Experimental results

Experiment gives ZnIn2S4 (In2ZnS4 type, rhombohedral (hR7), R3m, hexagonal axes, 21 atoms per cell) a unit-cell volume of 476 Å³.
Experiments find that C4H3O4N3 (P21/c, 56 atoms per cell, 295 K, diffraction) has a unit-cell volume of 577 Å³.
Experiments find that Er2AlSi2 (Immm, Z = 2, diffraction) has a unit-cell volume of 196 Å³.
Experiments find that Tm4Mn4Sn7 (I4/mmm, Z = 4, diffraction) has a unit-cell volume of 1290 Å³.
Experiment gives YH2 (Fm-3m, 12 atoms per cell, diffraction) a unit-cell volume of 140 Å³.
Experiment gives RbI (NaCl structure, Fm-3m, Z = 4, 300 K) a unit-cell volume of 396 Å³.
Experiments find that RbSr2Nb3O10 (P4/mmm, Z = 1, diffraction) has a unit-cell volume of 232 Å³.
Experiment gives ScCl3 (R-3, hexagonal axes, Z = 6, diffraction) a unit-cell volume of 628 Å³.
Experiments find that MnSiO3 (P-1, 50 atoms per cell, diffraction) has a unit-cell volume of 580 Å³.
Experiments find that C20H8CoN6S8 (P-1, Z = 1, 253 K, diffraction) has a unit-cell volume of 606 Å³.
Experiments find that CaAl2Si2O8 (P-1, Z = 4, diffraction) has a unit-cell volume of 668 Å³.
Experiment gives C4H9Br2Si (P-1, Z = 2, 293 K, diffraction) a unit-cell volume of 397 Å³.
Experiments find that BeAu (P213, Z = 4, 300 K, synchrotron powder XRD) has a unit-cell volume of 102 Å³.
Experiments find that Al2S3 (hexagonal, P61, Z = 6) has a unit-cell volume of 636 Å³.
Experiment gives NaLuO2 (R-3m, hexagonal axes, Z = 3) a unit-cell volume of 161 Å³.
Experiments find that Al2O3 (R-3c, hexagonal axes, 30 atoms per cell, 300 K, diffraction) has a unit-cell volume of 254 Å³.
Experiment gives BaTiO3 (P4mm, Z = 1, powder, 295 K, XRD peak positions) a unit-cell volume of 64 Å³.
Experiments find that BiRhO3 (Pnma, 20 atoms per cell, synchrotron X-ray powder diffraction) has a unit-cell volume of 242 Å³.
Experiments find that SrCrO3 (cubic perovskite, Pm-3m, Z = 1) has a unit-cell volume of 56 Å³.
Experiment gives La3InFeS7 (P63, Z = 2, 173 K, X-ray diffraction) a unit-cell volume of 558 Å³.
Experiments find that La2CuO4 (K2NiF4 type, I4/mmm, 14 atoms per cell, oxygen excess delta, non-superconducting) has a unit-cell volume of 190 Å³.
Experiments find that ReSe2Cl12 (Fdd2, 120 atoms per cell, diffraction) has a unit-cell volume of 3140 Å³.
Experiment gives PbSe (cubic, Fm-3m, Z = 4) a unit-cell volume of 230 Å³.
Experiment gives Co3BO5 (ludwigite, charge-ordered, Pbam, Z = 4, single crystal, 130 K, Pbam setting, single-crystal XRD) a unit-cell volume of 329 Å³.
Experiment gives ZnMn2Se4 (spinel, Fd-3m, 56 atoms per cell) a unit-cell volume of 1300 Å³.
Experiment gives VH2 (CaF2 type, Fm-3m, Z = 4) a unit-cell volume of 78 Å³.
Experiments find that FeH9C5N2Cl4 (P21, Z = 2, 300 K, diffraction) has a unit-cell volume of 600 Å³.
Experiments find that CaC4O5N2H10 (P-1, 44 atoms per cell, 296 K, diffraction) has a unit-cell volume of 393 Å³.
Experiments find that SnAs (cubic, Fm-3m, 8 atoms per cell) has a unit-cell volume of 184 Å³.
Experiments find that C11H4F4 (P-1, 38 atoms per cell, 120 K, diffraction) has a unit-cell volume of 410 Å³.
Experiments find that CeErS3 (Pnma, Z = 12, 193 K, diffraction) has a unit-cell volume of 1380 Å³.
Experiments find that SrNi2V2O8 (I41cd, 104 atoms per cell, X-ray diffraction) has a unit-cell volume of 1230 Å³.